compound; symmetry; case; theory; computed E_gap [eV]; experiment
Zr₂NiSi₂; No. 12; -; r2SCAN; 0.00; -
Nb₅Sb; No. 65; -; r2SCAN+SOC; 0.00; -
SrCaAg₂Sb₂; No. 164; -; HSE06; 0.30; -
Mg₄SeTe₃; No. 121; (001) plane strained biaxially by -0.8%; evGW@r2SCAN; 4.03; -
MoO2Cl2·H2O; Pmn21; -; HSE06; 3.49; -
Zn₃In₂S₆; No. 156; -; HSE06; 0.77; band gap = 2.8 eV (optical absorption)
Ba₂Ta₂O₇; No. 74; -; HSE06; 4.53; -
SrFeO₂Cl; No. 12; -; HSE06; 3.66; -